Simulation summary

## Ni2In-type AlZr₂, Al and Zr on each other's sites, charge: 0
DFT-r2SCAN results
ΔE for site exchange of a nearby atom pair: 1.52 eV

## Cs2K2B10O17 (C2/c)
DFT-HSE06 results
calculated energy band gap: 6.35 eV

## Ta–Mo–Ni metallic glass (52 at.% Ta, 38 at.% Mo and 10 at.% Ni)
DFT-r2SCAN results
remark: a learned potential made the glass; some cells are partly ordered
ρ: 13.5 g cm⁻³

## Sn₄S₅ (I4/m, no. 87)
r²SCAN+rVV10 results
ε_2^inter(0.5 eV): 28
ε_2^inter(0.75 eV): 16
ε_2^inter(1 eV): 10
ε_2^inter(1.25 eV): 4.8
ε_2^inter(1.5 eV): 3.6
ε_2^inter(2 eV): 4.9

## A15 V3Si (Pm-3n), -1.5% uniaxial strain along [111]
DFT-r2SCAN results
calculated energy band gap: 0.00 eV
experiment: unstrained V3Si (Pm-3n): band gap 0 eV (a metal, no gap)

## Au₂BaGeSe₄ (I222, no. 23), T/K = 300
r²SCAN+rVV10 results
median velocity of phonons carrying heat along the worst-conducting direction: 0.77 km/s
median heat-carrier lifetime in the least thermally conductive direction: 11 ps

## GaBeCuSe₃ (Cm, no. 8)
r²SCAN+SOC results
remark: The undoped crystal's own electrons and holes change the coefficient by 10 μV/K or more up to 10¹⁸ per cm³ at 900 K, and the second set's often at heavier doping and lower temperature too. Those values hang on the gap, and on giving electrons and holes the same relaxation time. r2SCAN usually makes a gap too narrow. HSE06 gives these bands a gap of 1.78 eV
600 K intrinsic carrier concentration: 2e+15 cm⁻³
900 K intrinsic carrier concentration: 1.2e+17 cm⁻³

## film of P1̄ HfZrO₄(110) [baddeleyite (110)] on P2₁/c ZrO₂(110)
r²SCAN+rVV10 with HSE06 band edges results
valence band offset ΔE_v (positive if lower in ZrO₂): 0.01 eV
conduction band offset ΔE_c (positive if lower in ZrO₂): 0.18 eV

## Au₂SiS₃ (Cmc2₁, no. 36), fixed Ag₂SiS₃ cell
HISS results
calculated energy band gap: 2.49 eV

## ZnRh₂NiSc₄ (R3̄m, no. 166)
DFT-r2SCAN results
V_zz(Ni): 0.60 ×10²¹ V/m²
η_Q(Ni): 0.00
Ni quadrupolar coupling magnitude: 2.35 MHz
highest ν_NQR(Ni): 1.18 MHz
V_zz(Rh): -0.64 ×10²¹ V/m²
η_Q(Rh): 0.00

## RbZnAuS2 (Cmme)
DFT-PBEsol results
speed of sound (shear waves, polycrystal): 1.230 km/s
Debye temperature Θ_D from the average sound velocity: 141.9 K

## AgPtMg₂Ba (I4mm, no. 107)
DFT-r2SCAN results
density of states at the Fermi level: 0.44 per eV per atom

## Fe7Al (Pm-3)
DFT-r2SCAN results
maximum atomic magnetic moment μ_max: 2.90 μ_B
μ_0M_s: 2.17 T
spin polarization ratio at the Fermi energy (absolute value): 58 %
FM stabilisation energy against the most favourable competing order: 146 meV per magnetic atom

## Zr₃Lu₄O₁₂ (P1, no. 1), Luᵢ, Δμ at the growth limit of lowest defect ΔH_f
r²SCAN with HSE06 band edges results
remark: further charges may be stable
defect formation energy ΔH_D,q (q = -3, E_F = E_V): 21.93 eV

## CrScO₄ (I4₁/amd, no. 141), initialized in the I41/amd phase
DFT-PBEsol results
volume per atom: 11.5 A^3/atom

## PaAgNa₂Cl₈ (P2/m, no. 10)
r²SCAN+rVV10 shifted to the HSE06 gap results
calculated E_onset − E_g: 0.33 eV
direct optical absorption onset E_onset at 10 μm⁻¹: 3.57 eV
α_dir(589 nm): 0.025 per μm
limiting efficiency of a 0.5-micrometre-thick solar cell based on the direct absorption spectrum: 11.1 %

## Zr₂₇O₁₁ (P321, no. 150)
DFT-r2SCAN results
rigidity modulus: 63 GPa
Young's modulus: 165 GPa

## C₁₃H₁₆S₅ (P2₁, no. 4)
r²SCAN+rVV10 results
hull distance: 154 meV per atom
E_coh: 4.50 eV atom⁻¹
mass density: 1.54 g cm⁻³

## SrFeTe₂O₆ (C2/c, no. 15)
r²SCAN+U results
shortest Te–O distance: 1.84 Å
shortest Fe–O distance: 2.01 Å
shortest Sr–O distance: 2.50 Å

## ZnNiPdLa (R3m, no. 160)
HSE12s results
min. optical phonon freq. at Γ (imag. as negative): 79.68 cm⁻¹

## P-3m1 Ba3MgNb2O9(01-11) on P42/mnm GeO2(100)
r²SCAN+rVV10 with HSE06 band edges results
valence band offset ΔE_v (positive if lower in GeO₂): -0.25 eV
conduction band offset ΔE_c (positive if lower in GeO₂): 0.26 eV

## Sn₃InY₄ (Pmm2, no. 25)
DFT-r2SCAN results
ε_2^inter(0.5 eV): 27
ε_2^inter(0.75 eV): 27
ε_2^inter(1 eV): 17
ε_2^inter(1.25 eV): 13
ε_2^inter(1.5 eV): 13
ε_2^inter(2 eV): 15

## film of P4₂/mnm ZnF₂(110) on F4̄3m ErNiSb(110)
r²SCAN+rVV10 with HSE06 band edges results
remark: 4f levels left out
valence band offset ΔE_v (positive if lower in ErNiSb): -5.07 eV
conduction band offset ΔE_c (positive if lower in ErNiSb): 0.688 eV

## Zr2TiIn3 (Cmmm)
DFT-r2SCAN results
Zr-4d N(E_F) per eV per Zr atom: 0.84
Ti-3d N(E_F) per eV per Ti atom: 0.83
In-5s N(E_F) per eV per In atom: 0.024
In-5p N(E_F) per eV per In atom: 0.17